We ran DFT (r2SCAN) on YZrAu4 (P4/mmm) and found that its volume is 20 Å³ per atom.
When AmKMnO6W (P21, No. 4) is calculated with r²SCAN+U, the volume is 13 Å³ per atom.
When IrCuSi2 (P21/m) is calculated with DFT (r2SCAN), the volume is 14 Å³ per atom.
When a random solid solution of VCrWO6 (P42/mnm, No. 136) is calculated with r²SCAN+U, the volume is 11 Å³ per atom.
When SrPbTa2O7 (C2) is calculated with DFT (PBEsol), the volume is 18 Å³ per atom.
When O4SnTi (I41md, No. 109) is calculated with DFT (r2SCAN), the volume is 11 Å³ per atom.
We ran mBEEF on ordered Sn0.5Ge0.5 (F-43m, No. 216) ((110) biaxial strain, ε = -2.25%) and found that its volume is 28 Å³ per atom.
When AuF6HfIn (P21, No. 4) is calculated with DFT (r2SCAN), the volume is 14 Å³ per atom.
When Cl6K3Ti (P21/c, No. 14) is calculated with r²SCAN+U+rVV10, the volume is 27 Å³ per atom.
We ran SevenNet-l3i5 (machine-learned potential) on Au2In2PbSb (R3m, No. 160) and found that its volume is 27 Å³ per atom.
We ran r²SCAN+rVV10 on magnesium antimonide (I-42d, No. 122) (non-spin-polarized) and found that its volume is 29 Å³ per atom. In experiments on Mg3Sb2 (P-3m1), the volume is 26.18 Å³/atom (diffraction).
We ran DFT (PBEsol) on AgCuIn2Ni2 (Amm2, No. 38) and found that its volume is 17 Å³ per atom.
We ran r²SCAN+rVV10 on C12H18MoS6 (P-1, No. 2) and found that its volume is 11 Å³ per atom.
We ran DFT (r2SCAN) on Ga7S10 (R32, No. 155) and found that its volume is 23 Å³ per atom.
We ran DFT (r2SCAN) on AsKSe2 (Cc, No. 9) and found that its volume is 32 Å³ per atom. Measurements on AsKSe2 (P1) find a volume of 30.79 Å³/atom (diffraction).
We ran hybrid DFT (HSE06) on Ti4W5 (I4/mmm, No. 139) and found that its volume is 16 Å³ per atom.